Computed values

According to the Bethe-Salpeter equation (on r2SCAN's bands), Ca4Mg3H14 (P-62m) has a first bright exciton's total oscillator strength of 0.80 per nm³, an exciton singlet–triplet splitting of 125.0 meV, an oscillator strength f of the lowest-energy bright exciton, maximized over light polarization of 1.2 per nm³, a Bethe-Salpeter binding energy Eb of the first singlet exciton of 0.537 eV, an E(first bright exciton) − E(S1) of 0.000 meV and an energy of the first non-dark singlet exciton relative to the lowest singlet of 0.000 meV.

According to BLYP, wurtzite cadmium telluride (P6_3mc) has a calculated min. direct gap of 0.443 eV. In experiments on CdTe (P63mc), the band gap is 1.47 eV (film, UV-Vis absorption).

According to r2SCAN+U, LiNi4O5 (C2/m) has a net spin moment of 0.10 μB per atom.

At the vdW-DF3-opt2 level, antimony telluroiodide (C2/m) shows an E_f of -0.22 eV/atom. In the lab, it shows a formation enthalpy of -55.9 kJ/mol (at 298 K, by electromotive force measurements).

At the PBEsol, on the structure from r2SCAN+rVV10, of the electrons alone level, Ba2SbI (R-3m) shows a refractive index n (PBEsol) of 2.634 and an optical birefringence from the PBEsol functional of 0.239.

According to r2SCAN+U, Cr2VF6 (P2_1/c) has a current spin polarization P (maximized over direction) of 0.0 %, a maximum altermagnetic splitting ΔE_max of 0.00 eV, a mean altermagnetic spin-splitting energy ⟨ΔE⟩ of 0.000 eV and an energy of the lowest non-altermagnetic order relative to the lowest altermagnetic order of -3.6 meV per magnetic atom.

At the r2SCAN+U level, double perovskite NiMnIn2O6 shows a mean atomic volume of 10.4 A^3/atom.

At the rev-vdW-DF2 level, beryllium sulfide (P6_3mc) shows a net spin moment of 0.00 μB per atom.